{"compound": "IrMn2Sn", "space_group": "F-43m, cubic", "method": "HSE", "remark": "not the ground state", "lowest optical phonon frequency at Γ (imaginary shown as negative) [cm-1]": 112.5}
{"compound": "RbKO", "space_group": "F-43m", "method": "SevenNet-0 (machine-learned potential)", "lowest optical phonon frequency at Γ (imaginary shown as negative) [cm-1]": 118.5}
{"compound": "CuF6Rb", "space_group": "R-3, rhombohedral", "method": "PET-MAD-S 1.6+D3(BJ) (machine-learned potential)", "lowest optical phonon frequency at Γ (imaginary shown as negative) [cm-1]": 47.70}
{"compound": "H6O2ICl", "space_group": "R3m", "system": "-3% biaxial strain in the (0001) plane", "method": "LDA", "remark": "doubtful: it relaxed to a cell whose proportions differ from the given one's by over 8%", "lowest optical phonon frequency at Γ (imaginary shown as negative) [cm-1]": 76.40}
{"compound": "stannite Cu2HgSnTe4", "method": "r²SCAN", "lowest optical phonon frequency at Γ (imaginary shown as negative) [cm-1]": 36.21, "phonon thermal conductivity along the c-axis at 300 K [W/m-K]": 2.099, "experimental value": "thermal conductivity 1.1 W/(m K) (295 K, less the electrons' part, lattice part)"}
{"compound": "barium telluride (BaTe)", "space_group": "Pm-3m, cubic", "system": "-1.5% biaxial strain parallel to (001), zero out-of-plane strain", "method": "GGA-PBEsol", "lowest optical phonon frequency at Γ (imaginary shown as negative) [cm-1]": 78.64}
{"compound": "SSiZr3", "space_group": "Cmcm, orthorhombic", "method": "MACE-MPA-0 (machine-learned potential)", "lowest optical phonon frequency at Γ (imaginary shown as negative) [cm-1]": 83.02}
{"compound": "ordered Ge0.5Si0.5O2", "space_group": "Cmmm, orthorhombic", "method": "vdW-DF", "lowest optical phonon frequency at Γ (imaginary shown as negative) [cm-1]": 150.1}
{"compound": "ordered ZrSnS3.5Se0.5", "space_group": "Pm, monoclinic", "method": "PET-MAD-S 1.6+D3(BJ) (machine-learned potential)", "lowest optical phonon frequency at Γ (imaginary shown as negative) [cm-1]": 56.34}
{"compound": "In4PBiSb2", "space_group": "R3m", "method": "GGA-PBEsol", "lowest optical phonon frequency at Γ (imaginary shown as negative) [cm-1]": 22.72}
{"compound": "AlBiNb6", "space_group": "Pm-3, cubic", "system": "at the lattice parameters of Nb6InBi", "method": "GGA-PBEsol", "lowest optical phonon frequency at Γ (imaginary shown as negative) [cm-1]": 88.64}
{"compound": "perovskite MgGeO3", "space_group": "Pnma", "method": "r²SCAN", "lowest optical phonon frequency at Γ (imaginary shown as negative) [cm-1]": -33.46}
{"compound": "AlInSrTe4", "space_group": "P4/nbm, tetragonal", "method": "GGA-PBEsol", "lowest optical phonon frequency at Γ (imaginary shown as negative) [cm-1]": 39.28}
{"compound": "lithium hydride (LiH)", "space_group": "R3m, rhombohedral", "system": "-4.5% biaxial strain parallel to (0001), zero out-of-plane strain", "method": "r²SCAN", "lowest optical phonon frequency at Γ (imaginary shown as negative) [cm-1]": 240.0, "average ε∞": 3.838, "long-wavelength index of refraction (isotropic average)": 1.959, "birefringence n∥ − n⊥ relative to the optic axis": 0.038, "experimental value": "unstrained LiH (Fm-3m): refractive index 1.9 (prism indices at 436-589 nm extrapolated to infinite wavelength); unstrained LiH (NaCl type, Fm-3m): electronic permittivity 3.6 (infrared reflectivity oscillator fit)"}
{"compound": "Co2NiP6Si3", "space_group": "C2, monoclinic", "system": "under biaxial strain of -2.4% in the (010) plane", "method": "r²SCAN", "lowest optical phonon frequency at Γ (imaginary shown as negative) [cm-1]": 70.47}
{"compound": "CoNbPdSi2", "space_group": "I-4m2, tetragonal", "method": "GGA-PBEsol", "lowest optical phonon frequency at Γ (imaginary shown as negative) [cm-1]": 117.8}